Computed values

Calculations on B1 HfN (at 3 GPa) with DFT-PBEsol yield an electronic density of states near the Fermi level (within about 0.2 eV) of 0.295 states/eV per atom, an avg. Fermi velocity v$_{F}$ of 11.16 10⁵ m/s, a Voigt–Reuss–Hill shear modulus of 177.4 GPa, a VRH Young's modulus of 446.2 GPa, an elastic modulus C$_{11}$ of 686.9 GPa and an elastic modulus C$_{12}$ of 116.4 GPa. As measured, HfN (Fm-3m) at ambient pressure has a C11 of 679 GPa (295 K, neutron scattering) and a C12 of 119 GPa (295 K, neutron scattering). As measured, HfN (cubic, Fm-3m) at ambient pressure has a shear modulus of 202 GPa. As measured, HfN (fcc, Fm-3m) at ambient pressure has a Young's modulus of 530 GPa.
With DFT-PBEsol, we obtain for A15 Nb$_{3}$Au (on the lattice of Nb3Ga) an electronic density of states near the Fermi level (within about 0.2 eV) of 1.326 states/eV per atom.